Calculated properties

We ran r2SCAN meta-GGA on hexagonal Ti-Ag-In compound TiAgIn (No. 194) (remark: doubtful: a missing or small moment may come from starting with too little spin, or none) and found that its ρ$_{ph}$(300 K) in the ab plane is 95.68 μΩ-cm and its phonon-limited resistivity along the c axis at room temperature is 19.92 μΩ-cm. When Au2NiIn (I-4m2) is calculated with r2SCAN meta-GGA, the ρ$_{ph}$(300 K) in the ab plane is 14.56 μΩ-cm, the phonon-limited resistivity along the c axis at room temperature is 8.643 μΩ-cm, the EPC constant λ is 0.357 and the electronic MFP λ$_e$ (T = 300 K) is 9.140 nm. When tetragonal Cu-Sn compound Cu$_3$Sn (No. 139) (in the unit cell of Cu$_3$Ge) is calculated with GGA-PBEsol, the ρ$_{ph}$(300 K) in the ab plane is 3.172 μΩ-cm, the phonon-limited resistivity along the c axis at room temperature is 3.598 μΩ-cm, the EPC constant λ is 0.167 and the electronic MFP λ$_e$ (T = 300 K) is 28.48 nm. Experimentally, unstrained Cu3Sn (Cmcm) has a resistivity of 8.93 μΩ cm (polycrystal, 295 K, van der Pauw). Experimentally, unstrained Cu3Sn (phase not stated) has a resistivity of 8.93 μΩ cm (298 K). We ran r2SCAN meta-GGA on rhombohedral Ti-Ru-Al compound Ti$_3$Ru$_4$Al (No. 166) and found that its ρ$_{ph}$(300 K) in the ab plane is 15.91 μΩ-cm, its phonon-limited resistivity along the c axis at room temperature is 14.57 μΩ-cm, its EPC constant λ is 0.247 and its electronic MFP λ$_e$ (T = 300 K) is 12.61 nm.